Computed values

1. BaCu2Ni (space group R3m): PBEsol volume 20 Å³ per atom
2. B2 NiAl (space group Pm-3m, No. 221): EAM (force field) volume 13 Å³ per atom [lab value: volume = 11.96 Å³/atom (diffraction)]